SCAN predicts that RbMgAs (space group P4/nmm) has a theoretical Eg^dir of 1.631 eV.
LAK gives BiVH6 (space group R-3) an electronic DOS in a window of about ±0.2 eV centered on the Fermi energy of 0.725 states/eV per atom, a spin polarisation near the Fermi level of 97.87 % and a maximum spin magnetic moment on a single atom of 1.775 Bohr magnetons.
DFT-HSE06 predicts that LaCdSi (space group P63/mmc) has an elastic constant C33 of 86.99 GPa, an elastic constant C44 of 51.52 GPa, a ν (Hill average) of 0.226, a longitudinal acoustic velocity (polycrystalline average) of 4.657 km/s, a transverse elastic wave velocity in the polycrystal of 2.772 km/s and an elastic Debye temperature θD of 312.5 K.
r²SCAN+U gives Cu2NiO3 (space group Pmmn) an O a-axis RMS displacement at 298 K of 0.071 Å, a r.m.s. amplitude of vibration of oxygen parallel to the b axis at 298 K of 0.078 Å and an O c-axis RMS displacement at 298 K of 0.088 Å.
DFT-r2SCAN gives the EuPt4In(100) surface (space group F-43m) (terminated by a half-occupied layer of In over 2 Pt) a sphere-integrated magnetic moment of the topmost europium atoms of 6.66 Bohr magnetons.
DFT-r2SCAN predicts that K2SrF6 (space group P-1) has an unsigned quadrupole coupling constant (QCC) of Sr of 57.2 MHz and a Sr NQR frequency ν_NQR (highest line) of 9.35 MHz.
DFT-r2SCAN predicts that Ca2Au2Zn3 (space group C2/m) has a ρλ figure of merit along the worst transport axis of 26.7 ×10⁻¹⁶ Ω m².
DFT-r2SCAN gives Y3GeS2 (space group P-3m1) an yttrium 4d occupation number per atom of 2.0, a germanium 4s occupation number per atom of 1.3, an occupied Ge 4s band centre relative to EF of -8.10 eV, a germanium 4p occupation number per atom of 3.2, an occupied Ge 4p band centre relative to EF of -1.68 eV and a sulfur 3p occupation number per atom of 4.7.
r²SCAN with HSE06 band edges predicts that F on Se's site in Cu2HgSnSe3S (space group Cm) (site 2a at 0.61 0 0.2, in the growth that favours it most) (remark: further charges may be stable) has a defect formation energy at the valence band maximum (q = +1) of 0.69 eV and a defect formation energy at the valence band maximum (q = -1) of 2.18 eV.
DFT-r2SCAN predicts that Dy3Cu3Sb4 (space group I-43d) has a shear modulus of 56 GPa and a tensile modulus of 138 GPa.
DFT-r2SCAN gives HfVCu2Ge4 (space group P4mm) a closest Cu–Ge contact distance of 2.45 Å, a Ge–Ge nearest-neighbor distance of 2.60 Å, a closest V–Ge contact distance of 2.66 Å and a closest Hf–Ge contact distance of 2.73 Å.
DFT-HSE06 predicts that HgZnTe2 (space group P-4m2) has a theoretical band gap of 0.9 eV.
DFT-HSE06 predicts that CaSnN2 (space group R-3m) has a theoretical band gap of 2.8 eV. When it is measured, the band gap is 2.3 eV (UV-vis diffuse reflectance).
r²SCAN+U+rVV10 gives CoO2 (space group C2/m) (at 300 K) a v_median of heat carriers along the axis of smallest κ of 1.5 km/s and a τ_median of heat carriers along the axis of smallest κ of 30 ps.
r²SCAN+DMFT at 600 K with J = 0.6 eV and a fixed double counting gives MnFe4SiB2 (space group I4/mcm) (j: 0.6, double counting: fixed, bands: r2scan, kelvin: 600) a proportion of states on the magnetic ions at the poorer edge of the DMFT band gap, defined as 0 if the gap is absent or set by a broad band of 0.00 %.
DFT-r2SCAN predicts that Y6CuAl5 (space group Cmmm) has a color coordinate L* of 81, a redness (a*) of 0.00, a CIELAB b* (+ yellow, − blue) of 3 and a C* of 3.